1. TiScAs (#139): r2SCAN shear modulus 74 GPa, Young's modulus 183 GPa
2. GaNi₃Mg₂ (#166): r2SCAN shear modulus 70.4 GPa, Young's modulus 178 GPa, Poisson ratio 0.26, density 6.02 g/cm³, hydrostatic bulk modulus 126 GPa, universal anisotropy index 0.25
3. GdNi4Si (Cmmm): PBEsol shear modulus 75 GPa, Young's modulus 197 GPa
4. Mg(NO₃)₂·6H₂O (#14): r2SCAN+rVV10 shear modulus 8.3 GPa, Young's modulus 22.4 GPa, Poisson ratio 0.34, density 1.77 g/cm³, hydrostatic bulk modulus 21.7 GPa, universal anisotropy index 2.1; vs experimental value: density = 1.63 g/cm³
5. W₃Bi₁₇O₃₃ (#1): r2SCAN+U shear modulus 26 GPa, Young's modulus 65 GPa
6. In₅NiY (#123): r2SCAN shear modulus 27.7 GPa, Young's modulus 73.5 GPa, Poisson ratio 0.33, density 7.68 g/cm³, hydrostatic bulk modulus 71.3 GPa, universal anisotropy index 0.96
7. Fe₁₀YSi₂ (#12): r2SCAN shear modulus 65 GPa, Young's modulus 168 GPa
8. LaTi2Co2 (I4/mmm): r2SCAN shear modulus 21.7 GPa, Young's modulus 61.1 GPa, Poisson ratio 0.41, density 6.65 g/cm³, hydrostatic bulk modulus 109 GPa, universal anisotropy index 1.2
9. Pd₂Ge (#139): r2SCAN shear modulus 39.5 GPa, Young's modulus 109 GPa, Poisson ratio 0.38, density 9.61 g/cm³, hydrostatic bulk modulus 152 GPa, universal anisotropy index 1.3; vs experimental value: Pd2Ge (Fe2P type, P-62m): density = 10.69 g/cm³ (X-ray density)
10. ZnPd₆Sc₅ (#71): r2SCAN shear modulus 33.6 GPa, Young's modulus 92.2 GPa, Poisson ratio 0.37, density 7.47 g/cm³, hydrostatic bulk modulus 122 GPa, universal anisotropy index 0.37
11. C₇H₁₁MnN₂O₄P (#4): r2SCAN+rVV10 shear modulus 11.8 GPa, Young's modulus 30.2 GPa, Poisson ratio 0.28, density 1.90 g/cm³, hydrostatic bulk modulus 21.5 GPa, universal anisotropy index 1.1
12. Zn₂VO₇P (#8): r2SCAN shear modulus 34.0 GPa, Young's modulus 93.3 GPa, Poisson ratio 0.37, density 4.33 g/cm³, hydrostatic bulk modulus 110 GPa, universal anisotropy index 2.4
13. CrCs₄Se₄ (#137): r2SCAN+rVV10 shear modulus 5 GPa, Young's modulus 12 GPa
14. InPd₁₅B₈ (#8): r2SCAN shear modulus 43 GPa, Young's modulus 119 GPa
15. BiZr (#63): r2SCAN shear modulus 52.9 GPa, Young's modulus 133 GPa, Poisson ratio 0.25, density 9.82 g/cm³, hydrostatic bulk modulus 88.0 GPa, universal anisotropy index 0.58
16. PdCaP (#187): r2SCAN shear modulus 37.1 GPa, Young's modulus 97.5 GPa, Poisson ratio 0.31, density 4.95 g/cm³, hydrostatic bulk modulus 79.4 GPa, universal anisotropy index 0.44
17. Zn₅Rh₃ (#65): r2SCAN shear modulus 46.2 GPa, Young's modulus 127 GPa, Poisson ratio 0.37, density 9.86 g/cm³, hydrostatic bulk modulus 164 GPa, universal anisotropy index 10
18. Bi₂Pd₂ZrMg (#122): r2SCAN shear modulus 38.0 GPa, Young's modulus 101 GPa, Poisson ratio 0.32, density 9.13 g/cm³, hydrostatic bulk modulus 94.2 GPa, universal anisotropy index 0.11
19. ScCuBaTe₃ (#11): r2SCAN+rVV10 shear modulus 23.1 GPa, Young's modulus 58.5 GPa, Poisson ratio 0.27, density 5.76 g/cm³, hydrostatic bulk modulus 41.0 GPa, universal anisotropy index 0.81
20. Rb₂SeS (#157): r2SCAN+rVV10 shear modulus 8 GPa, Young's modulus 21 GPa
21. stage-1 EuC₆: r2SCAN shear modulus 108 GPa, Young's modulus 265 GPa, Poisson ratio 0.22, density 4.83 g/cm³, hydrostatic bulk modulus 111 GPa, universal anisotropy index 13
22. RhCu7Al6 (R3m): r2SCAN shear modulus 52 GPa, Young's modulus 140 GPa
23. Sc6MgRh5 (Immm): r2SCAN shear modulus 50.5 GPa, Young's modulus 134 GPa, Poisson ratio 0.32, density 6.49 g/cm³, hydrostatic bulk modulus 126 GPa, universal anisotropy index 0.01
24. IrRh₂BiO₆ (#65): r2SCAN shear modulus 87.9 GPa, Young's modulus 232 GPa
25. vacancy-ordered double perovskite potassium hexabromoplatinate(IV): r2SCAN+rVV10 shear modulus 9.7 GPa, Young's modulus 25.1 GPa, Poisson ratio 0.29, density 4.67 g/cm³, hydrostatic bulk modulus 20.0 GPa, universal anisotropy index 0.49; vs experimental value: density = 4.66 g/cm³, bulk modulus = 15.2 GPa (Brillouin scattering / ultrasonics)
26. InScPbBr₆ (#149): r2SCAN+rVV10 shear modulus 4.4 GPa, Young's modulus 12.4 GPa, Poisson ratio 0.39, density 4.47 g/cm³, hydrostatic bulk modulus 17.3 GPa, universal anisotropy index 3.8
27. Mo₁₀Ti₃KS₂₆ (#6): r2SCAN shear modulus 16 GPa, Young's modulus 39 GPa
28. Mn3Fe2CoNi3 (P4mm): r2SCAN shear modulus 58 GPa, Young's modulus 155 GPa
29. Ba2RhO4 (I4/mmm): r2SCAN shear modulus 50 GPa, Young's modulus 132 GPa
30. Ag₂VO₆As (#2): r2SCAN shear modulus 23.2 GPa, Young's modulus 62.1 GPa, Poisson ratio 0.34, density 5.56 g/cm³, hydrostatic bulk modulus 53.6 GPa, universal anisotropy index 2.4
31. Al₃Cu₂FeZrHf₂ (#38): r2SCAN shear modulus 65.6 GPa, Young's modulus 169 GPa, Poisson ratio 0.29, density 8.14 g/cm³, hydrostatic bulk modulus 133 GPa, universal anisotropy index 0.74
32. Sc₈PTe₃S₃ (#166): r2SCAN shear modulus 47.5 GPa, Young's modulus 118 GPa, Poisson ratio 0.24, density 4.36 g/cm³, hydrostatic bulk modulus 75.3 GPa, universal anisotropy index 0.45